DFT results

Sr3Ca6Mg (P21/m); DFT (r2SCAN); V/N: 44.6 Å^3/atom
monoclinic NiP2 (C2/c); optB88-vdW; V/N: 15.1 Å^3/atom; vs measured: volume 14.50 Å³/atom (diffraction)
orthorhombic Y2CoSn6 (Cmmm); DFT (r2SCAN); electron occupation of the 5p subshell per tin atom: 2.7; centre of gravity of the occupied Sn 5p states with respect to the Fermi energy: -2.93 eV
kesterite Ag2ZnSiSe4, Se vacancy; r2SCAN with HSE06 band edges; emission FWHM at 300 K for electron capture in charge state +2: 0.39 eV
rhombohedral PtS2 (R-3m), N dopant on a S site, at the allowed chemical potentials that minimize its formation energy; r2SCAN+rVV10 with HSE06 band edges; formation energy ΔE_f with the Fermi level at the center of the bandgap: 3.80 eV
monoclinic Ta16AlGa (C2/m); PET-MAD-S 1.6 (machine-learned potential); isotropic shear modulus μ (Hill approximation): 37.24 GPa; VRH Young's modulus: 103.3 GPa; highest phonon frequency at q = 0 for the cell used in the calculation: 312.3 cm⁻¹; ΔH_mix relative to Ta8Al (I4/mmm) and Ta8Ga (I4/mmm): 1.665 meV/atom; ν (Hill average): 0.387; longitudinal sound velocity v_l (polycrystalline): 3.604 km/s
orthorhombic Sr2Rh2Al (Immm); DFT (r2SCAN); Sr 4d PDOS at E_F (states/eV/Sr atom): 0.33; Rh 4d PDOS at E_F (states/eV/Rh atom): 0.36; Al 3p PDOS at E_F (states/eV/Al atom): 0.42
hollandite-type MnO2; r2SCAN+U, by a search for non-collinear orders; net moment μ_net with unconstrained spin directions: 0.00 μB per formula unit
chalcopyrite-ordered Ga2SbAs, As-on-Ga antisite defect; r2SCAN+rVV10 with HSE06 band edges; zero-phonon line (ZPL) for electron capture at q = +1: 0.59 eV; Franck-Condon shift d_FC for capture of an electron by a center of charge +1: 0.14 eV; mean phonon energy ħω for electron capture at q = +1: 20 meV; lower-bound Huang-Rhys factor for capture of an electron by the defect with charge +1: 6.7; classical activation energy for non-radiative electron capture by a centre of charge +1: 0.38 eV; peak photon energy emitted if electron capture by the +1 charge state is radiative: 0.45 eV
Co4Al3Ge (Pmmm), -1% uniaxial strain along [001]; WC; V/N: 11.3 Å^3/atom
orthorhombic LiNb6Cl19 (Pmma), Cl vacancy, 2f (0.25, 0.5, 0.58), growth limit minimizing the defect's ΔH_f; r2SCAN+rVV10 with HSE06 band edges (remark: further charges may be stable); formation energy ΔE_f with the Fermi level at the center of the bandgap: 1.96 eV
trigonal Tl3Ni2CoF9 (P-3m1); r2SCAN+U; total magnetic moment per atom: 0.00 μ_B/atom